Calculated properties

| crystal | space group | system | functional | result | expt. |
|---|---|---|---|---|---|
| chalcopyrite MgSnAs$_{2}$ | I-42d | - | GGA-PBEsol | lowest zone-center optical phonon frequency (negative if imaginary) 56.91 cm⁻¹; mean coefficient of linear thermal expansion at T = 300 K 3.258 ×10⁻⁶ K⁻¹; heat-capacity-weighted average of the mode Grüneisen parameters at 300 K 0.356; C$_{p}$ at 300 K 93.44 J/(mol K); S at 298.15 K 143.36 J/(mol K) | - |
| In2GaSb3 | I-4m2 | - | GGA-PBEsol | lowest zone-center optical phonon frequency (negative if imaginary) 34.90 cm⁻¹; mean coefficient of linear thermal expansion at T = 300 K 5.605 ×10⁻⁶ K⁻¹; heat-capacity-weighted average of the mode Grüneisen parameters at 300 K 0.620; C$_{p}$ at 300 K 144.96 J/(mol K); S at 298.15 K 256.38 J/(mol K) | - |
| LuAP (LuAlO3) | P2$_{1}$/m | - | PET-OMAD-S (machine-learned potential) | lowest zone-center optical phonon frequency (negative if imaginary) 66.36 cm⁻¹; mean coefficient of linear thermal expansion at T = 300 K 4.308 ×10⁻⁶ K⁻¹; heat-capacity-weighted average of the mode Grüneisen parameters at 300 K 0.612; C$_{p}$ at 300 K 94.70 J/(mol K); S at 298.15 K 100.65 J/(mol K) | - |
| Sc$_{2}$InGaN$_{4}$ | Cmmm | - | GGA-PBEsol | lowest zone-center optical phonon frequency (negative if imaginary) 87.29 cm⁻¹; mean coefficient of linear thermal expansion at T = 300 K 11.33 ×10⁻⁶ K⁻¹; heat-capacity-weighted average of the mode Grüneisen parameters at 300 K 2.229; C$_{p}$ at 300 K 164.00 J/(mol K); S at 298.15 K 161.12 J/(mol K) | - |
| Be$_{5}$Ti | P6/mmm | - | PET-OMAD-S (machine-learned potential) | lowest zone-center optical phonon frequency (negative if imaginary) 286.5 cm⁻¹; mean coefficient of linear thermal expansion at T = 300 K 10.02 ×10⁻⁶ K⁻¹; in-plane (⊥ c) coefficient of linear thermal expansion at 300 K 7.932 ×10⁻⁶ K⁻¹; linear thermal expansion coefficient parallel to the c axis at 300 K 14.19 ×10⁻⁶ K⁻¹; heat-capacity-weighted average of the mode Grüneisen parameters at 300 K 1.186; C$_{p}$ at 300 K 101.58 J/(mol K) | - |
| MoV$_{2}$ | Fd-3m | - | GGA-PBEsol | lowest zone-center optical phonon frequency (negative if imaginary) 183.8 cm⁻¹; mean coefficient of linear thermal expansion at T = 300 K 5.617 ×10⁻⁶ K⁻¹; heat-capacity-weighted average of the mode Grüneisen parameters at 300 K 1.401; C$_{p}$ at 300 K 70.02 J/(mol K); S at 298.15 K 82.65 J/(mol K) | - |
| MgLu$_{3}$O | Pm-3m | - | PET-OMAD-S (machine-learned potential) | lowest zone-center optical phonon frequency (negative if imaginary) 92.85 cm⁻¹; mean coefficient of linear thermal expansion at T = 300 K 13.54 ×10⁻⁶ K⁻¹; heat-capacity-weighted average of the mode Grüneisen parameters at 300 K 1.599; C$_{p}$ at 300 K 119.05 J/(mol K); S at 298.15 K 185.85 J/(mol K) | - |
| HfNiCuIn | F-43m | - | r²SCAN | lowest zone-center optical phonon frequency (negative if imaginary) 132.6 cm⁻¹; mean coefficient of linear thermal expansion at T = 300 K 11.72 ×10⁻⁶ K⁻¹; heat-capacity-weighted average of the mode Grüneisen parameters at 300 K 2.033; C$_{p}$ at 300 K 99.20 J/(mol K); S at 298.15 K 151.92 J/(mol K) | - |
| GaAlSb$_{2}$ | P-4m2 | - | PET-OMAD-S (machine-learned potential) | lowest zone-center optical phonon frequency (negative if imaginary) 59.84 cm⁻¹; mean coefficient of linear thermal expansion at T = 300 K 5.755 ×10⁻⁶ K⁻¹; in-plane (⊥ c) coefficient of linear thermal expansion at 300 K 6.258 ×10⁻⁶ K⁻¹; linear thermal expansion coefficient parallel to the c axis at 300 K 4.749 ×10⁻⁶ K⁻¹; heat-capacity-weighted average of the mode Grüneisen parameters at 300 K 0.620; C$_{p}$ at 300 K 93.48 J/(mol K) | - |
| MoIr | P4/mmm | - | GGA-PBEsol | lowest zone-center optical phonon frequency (negative if imaginary) 143.9 cm⁻¹; mean coefficient of linear thermal expansion at T = 300 K 6.393 ×10⁻⁶ K⁻¹; in-plane (⊥ c) coefficient of linear thermal expansion at 300 K 5.888 ×10⁻⁶ K⁻¹; linear thermal expansion coefficient parallel to the c axis at 300 K 7.404 ×10⁻⁶ K⁻¹; heat-capacity-weighted average of the mode Grüneisen parameters at 300 K 2.393; C$_{p}$ at 300 K 48.82 J/(mol K) | - |
| hcp calcium (Ca) | - | - | GGA-PBEsol | lowest zone-center optical phonon frequency (negative if imaginary) 70.97 cm⁻¹; mean coefficient of linear thermal expansion at T = 300 K 19.32 ×10⁻⁶ K⁻¹; in-plane (⊥ c) coefficient of linear thermal expansion at 300 K 19.32 ×10⁻⁶ K⁻¹; linear thermal expansion coefficient parallel to the c axis at 300 K 19.32 ×10⁻⁶ K⁻¹; heat-capacity-weighted average of the mode Grüneisen parameters at 300 K 1.022; C$_{p}$ at 300 K 25.66 J/(mol K) | Ca (Fm-3m): linear thermal expansion coefficient = 22.7 10⁻⁶/K (273 to 573 K), heat capacity = 25.9 J/(mol K) (298.15 K, evaluated compilation); Ca (fcc, Fm-3m): linear thermal expansion coefficient = 22 10⁻⁶/K (298 K), Grüneisen parameter = 1.09 |
| CaMgSn | P4/nmm | - | PET-OMAD-S (machine-learned potential) | lowest zone-center optical phonon frequency (negative if imaginary) 79.51 cm⁻¹; mean coefficient of linear thermal expansion at T = 300 K 20.11 ×10⁻⁶ K⁻¹; in-plane (⊥ c) coefficient of linear thermal expansion at 300 K 21.92 ×10⁻⁶ K⁻¹; linear thermal expansion coefficient parallel to the c axis at 300 K 16.47 ×10⁻⁶ K⁻¹; heat-capacity-weighted average of the mode Grüneisen parameters at 300 K 1.605; C$_{p}$ at 300 K 73.41 J/(mol K) | - |
| Mg3HgS4 | P-43m | - | PET-OMAD-S (machine-learned potential) | lowest zone-center optical phonon frequency (negative if imaginary) 49.76 cm⁻¹; mean coefficient of linear thermal expansion at T = 300 K 4.016 ×10⁻⁶ K⁻¹; heat-capacity-weighted average of the mode Grüneisen parameters at 300 K 0.429; C$_{p}$ at 300 K 179.12 J/(mol K); S at 298.15 K 245.68 J/(mol K) | - |
| CuAu-ordered Ga2AsSb | P-4m2 | - | GGA-PBEsol | lowest zone-center optical phonon frequency (negative if imaginary) 57.64 cm⁻¹; mean coefficient of linear thermal expansion at T = 300 K 6.507 ×10⁻⁶ K⁻¹; in-plane (⊥ c) coefficient of linear thermal expansion at 300 K 6.904 ×10⁻⁶ K⁻¹; linear thermal expansion coefficient parallel to the c axis at 300 K 5.713 ×10⁻⁶ K⁻¹; heat-capacity-weighted average of the mode Grüneisen parameters at 300 K 0.752; C$_{p}$ at 300 K 94.72 J/(mol K) | - |
| ScAgTe$_{2}$ | P-3m1 | - | GGA-PBEsol | lowest zone-center optical phonon frequency (negative if imaginary) 68.48 cm⁻¹; mean coefficient of linear thermal expansion at T = 300 K 17.82 ×10⁻⁶ K⁻¹; in-plane (⊥ c) coefficient of linear thermal expansion at 300 K 16.52 ×10⁻⁶ K⁻¹; linear thermal expansion coefficient parallel to the c axis at 300 K 20.43 ×10⁻⁶ K⁻¹; heat-capacity-weighted average of the mode Grüneisen parameters at 300 K 2.097; C$_{p}$ at 300 K 100.24 J/(mol K) | - |
| BaSrPb | F-43m | - | r²SCAN | lowest zone-center optical phonon frequency (negative if imaginary) 80.49 cm⁻¹; mean coefficient of linear thermal expansion at T = 300 K 15.54 ×10⁻⁶ K⁻¹; heat-capacity-weighted average of the mode Grüneisen parameters at 300 K 1.222; C$_{p}$ at 300 K 75.30 J/(mol K); S at 298.15 K 159.87 J/(mol K) | - |
| CuAu-ordered copper indium telluride (CuInTe2) | - | - | PET-OMAD-S (machine-learned potential) | lowest zone-center optical phonon frequency (negative if imaginary) 42.65 cm⁻¹; mean coefficient of linear thermal expansion at T = 300 K 8.486 ×10⁻⁶ K⁻¹; heat-capacity-weighted average of the mode Grüneisen parameters at 300 K 0.916; C$_{p}$ at 300 K 97.44 J/(mol K); S at 298.15 K 175.80 J/(mol K) | CuInTe2 (I-42d): linear thermal expansion coefficient = 7.1 10⁻⁶/K, standard entropy = 180.8 J/(mol K) (298 K, integrated from measured Cp, low-temperature calorimetry) |
| AgCuAl$_{2}$Se$_{4}$ | I-42m | - | GGA-PBEsol | lowest zone-center optical phonon frequency (negative if imaginary) 50.51 cm⁻¹; mean coefficient of linear thermal expansion at T = 300 K 4.778 ×10⁻⁶ K⁻¹; heat-capacity-weighted average of the mode Grüneisen parameters at 300 K 0.576; C$_{p}$ at 300 K 185.28 J/(mol K); S at 298.15 K 286.16 J/(mol K) | - |
| tantalum diboride (TaB2) | R-3m | - | PET-OMAD-S (machine-learned potential) | lowest zone-center optical phonon frequency (negative if imaginary) 330.0 cm⁻¹; mean coefficient of linear thermal expansion at T = 300 K 4.603 ×10⁻⁶ K⁻¹; in-plane (⊥ c) coefficient of linear thermal expansion at 300 K 4.275 ×10⁻⁶ K⁻¹; linear thermal expansion coefficient parallel to the c axis at 300 K 5.260 ×10⁻⁶ K⁻¹; heat-capacity-weighted average of the mode Grüneisen parameters at 300 K 1.163; C$_{p}$ at 300 K 51.45 J/(mol K) | TaB2 (P6/mmm): linear thermal expansion coefficient = 8.4 10⁻⁶/K (293 to 1923 K), linear thermal expansion coefficient = 5.85 10⁻⁶/K (polycrystal, in the basal plane, 298 to 1023 K, high-temperature X-ray diffraction), linear thermal expansion coefficient = 7.14 10⁻⁶/K (along c, 300 to 1000 K, X-ray diffraction); TaB2 (hexagonal, P6/mmm): heat capacity = 48.1 J/(mol K) (298 K) |
| alpha-quartz SiO2 | P3221 | at 1.5 GPa | r²SCAN | lowest zone-center optical phonon frequency (negative if imaginary) 138.0 cm⁻¹; mean coefficient of linear thermal expansion at T = 300 K 8.467 ×10⁻⁶ K⁻¹; in-plane (⊥ c) coefficient of linear thermal expansion at 300 K 9.850 ×10⁻⁶ K⁻¹; linear thermal expansion coefficient parallel to the c axis at 300 K 5.701 ×10⁻⁶ K⁻¹; heat-capacity-weighted average of the mode Grüneisen parameters at 300 K 0.589; C$_{p}$ at 300 K 43.95 J/(mol K) | SiO2 (alpha, P3121) at ambient pressure: heat capacity = 44.43 J/(mol K) (298 K); SiO2 (quartz, P3121) at ambient pressure: linear thermal expansion coefficient = 13.2 10⁻⁶/K (polycrystal, 293 to 573 K); SiO2 (α-quartz, P3121) at ambient pressure: linear thermal expansion coefficient = 13.2 10⁻⁶/K (single crystal, in the basal plane), linear thermal expansion coefficient = 7.97 10⁻⁶/K (single crystal, along c), Grüneisen parameter = 0.668 (293 K, from measured expansion, bulk modulus and heat capacity) |